Simulation summary

Calculations on hexagonal gadolinium(III) oxide with a learned potential, harmonic, on a structure that the potential relaxed and DFT didn't yield a minimum optical mode frequency at Γ from a machine-learning force field (MLFF, imaginary modes negative) of 107 cm⁻¹, a ML-potential frequency of the top Gamma-point phonon excluding the LO shift of 482 cm⁻¹, a phonon ω_min over cell-doubling q (ML potential, < 0 if imaginary) of 66 cm⁻¹, a frequency of the most unstable phonon mode with a machine-learned interatomic potential (negative, or 0 if all modes are stable) of 0 cm⁻¹, a highest phonon frequency from a machine-learned interatomic potential of 580 cm⁻¹ and a mean phonon frequency ⟨ω⟩ (MLIP) of 288 cm⁻¹. In experiments on Gd2O3 (Ia-3), the highest zone-centre phonon is 569 cm⁻¹ (powder, Raman). Calculations on LaIrH2 (space group Cmcm) (element: H) with PET-MAD, harmonic (on a structure that the potential relaxed and DFT didn't) yield a minimum optical mode frequency at Γ from a machine-learning force field (MLFF, imaginary modes negative) of 82 cm⁻¹, a ML-potential frequency of the top Gamma-point phonon excluding the LO shift of 1768 cm⁻¹, a phonon ω_min over cell-doubling q (ML potential, < 0 if imaginary) of 39 cm⁻¹, a frequency of the most unstable phonon mode with a machine-learned interatomic potential (negative, or 0 if all modes are stable) of 0 cm⁻¹, a highest phonon frequency from a machine-learned interatomic potential of 1771 cm⁻¹ and a mean phonon frequency ⟨ω⟩ (MLIP) of 624 cm⁻¹.